Calculations on O4SiTi [Cmmm, orthorhombic] (5 GPa) with PET-OMAD-S (machine-learned potential) yield a direction-averaged lattice contribution to the thermal conductivity at 300 K of 31.41 W m-1 K-1 and an orientation-averaged phonon thermal conductivity at 300 K for isotopically pure material of 31.75 W m-1 K-1. With PBEsol, we obtain for the scandium cadmium aluminum oxide ScCdAlO4 [R3m, rhombohedral] (remark: doubtful) a direction-averaged lattice contribution to the thermal conductivity at 300 K of 7.262 W m-1 K-1, a lattice contribution to the thermal conductivity normal to the c axis at 300 K of 9.069 W m-1 K-1 and an orientation-averaged phonon thermal conductivity at 300 K for isotopically pure material of 7.330 W m-1 K-1. With PET-OMat-S+D3(BJ) (machine-learned potential), we obtain for ordered Ga0.4Al0.6P [R3m, rhombohedral] a direction-averaged lattice contribution to the thermal conductivity at 300 K of 45.45 W m-1 K-1, a lattice contribution to the thermal conductivity normal to the c axis at 300 K of 54.08 W m-1 K-1 and an orientation-averaged phonon thermal conductivity at 300 K for isotopically pure material of 46.71 W m-1 K-1. Calculations on ordered Sn0.25Ge0.25Si0.5O2 [Immm, orthorhombic] with r2SCAN (remark: doubtful) yield a direction-averaged lattice contribution to the thermal conductivity at 300 K of 23.29 W m-1 K-1 and an orientation-averaged phonon thermal conductivity at 300 K for isotopically pure material of 24.13 W m-1 K-1. Calculations on 4H-S2Sn with PET-MAD-S 1.6+D3(BJ) (machine-learned potential) yield a direction-averaged lattice contribution to the thermal conductivity at 300 K of 8.882 W m-1 K-1, a lattice contribution to the thermal conductivity normal to the c axis at 300 K of 12.79 W m-1 K-1, a c-axis component of the lattice thermal conductivity tensor at 300 K of 1.070 W m-1 K-1 and an orientation-averaged phonon thermal conductivity at 300 K for isotopically pure material of 9.088 W m-1 K-1. Experimentally, S2Sn (P-3m1) has a thermal conductivity of 3.45 W/(m K) (nanostructure, 16 nm, in the basal plane, 295 K, microfabricated thermoelectric measurement platform). Calculations on CdZnS2 [P-4m2] with PET-MAD-S 1.6 (machine-learned potential) yield a direction-averaged lattice contribution to the thermal conductivity at 300 K of 13.71 W m-1 K-1, a lattice contribution to the thermal conductivity normal to the c axis at 300 K of 14.34 W m-1 K-1, a c-axis component of the lattice thermal conductivity tensor at 300 K of 12.43 W m-1 K-1 and an orientation-averaged phonon thermal conductivity at 300 K for isotopically pure material of 14.64 W m-1 K-1. Calculations on 2H delafossite CuGaO2 with PET-MAD-S 1.6 (machine-learned potential) yield a direction-averaged lattice contribution to the thermal conductivity at 300 K of 23.75 W m-1 K-1, a lattice contribution to the thermal conductivity normal to the c axis at 300 K of 19.99 W m-1 K-1, a c-axis component of the lattice thermal conductivity tensor at 300 K of 31.25 W m-1 K-1 and an orientation-averaged phonon thermal conductivity at 300 K for isotopically pure material of 24.16 W m-1 K-1. Calculations on the hafnium platinum silicide HfPtSi [F-43m, cubic] (5 GPa) with PET-MAD-S 1.6+D3(BJ) (machine-learned potential) yield a direction-averaged lattice contribution to the thermal conductivity at 300 K of 38.88 W m-1 K-1 and an orientation-averaged phonon thermal conductivity at 300 K for isotopically pure material of 40.53 W m-1 K-1. With PBEsol, we obtain for AsRbTe2 [R3m, rhombohedral] (remark: doubtful) a direction-averaged lattice contribution to the thermal conductivity at 300 K of 1.459 W m-1 K-1, a lattice contribution to the thermal conductivity normal to the c axis at 300 K of 1.640 W m-1 K-1, a c-axis component of the lattice thermal conductivity tensor at 300 K of 1.098 W m-1 K-1 and an orientation-averaged phonon thermal conductivity at 300 K for isotopically pure material of 1.464 W m-1 K-1. With PET-MAD-S 1.6 (machine-learned potential), we obtain for Cu2SnTe3 [Imm2] a direction-averaged lattice contribution to the thermal conductivity at 300 K of 7.053 W m-1 K-1 and an orientation-averaged phonon thermal conductivity at 300 K for isotopically pure material of 7.194 W m-1 K-1. Experiment gives Cu2SnTe3 (phase not stated) a thermal conductivity of 14.4 W/(m K) (polycrystal, 298 K). With r2SCAN, we obtain for the magnesium sulfide MgS [P4_2/mnm, tetragonal] a direction-averaged lattice contribution to the thermal conductivity at 300 K of 20.14 W m-1 K-1, a lattice contribution to the thermal conductivity normal to the c axis at 300 K of 17.80 W m-1 K-1, a c-axis component of the lattice thermal conductivity tensor at 300 K of 24.84 W m-1 K-1 and an orientation-averaged phonon thermal conductivity at 300 K for isotopically pure material of 20.86 W m-1 K-1. Calculations on ordered Mg0.5Zn0.5Se [R3m, rhombohedral] (-1.5% equibiaxial strain in (0001)) with PET-OMat-S (machine-learned potential) yield a direction-averaged lattice contribution to the thermal conductivity at 300 K of 12.61 W m-1 K-1, a lattice contribution to the thermal conductivity normal to the c axis at 300 K of 12.97 W m-1 K-1, a c-axis component of the lattice thermal conductivity tensor at 300 K of 11.88 W m-1 K-1 and an orientation-averaged phonon thermal conductivity at 300 K for isotopically pure material of 13.30 W m-1 K-1.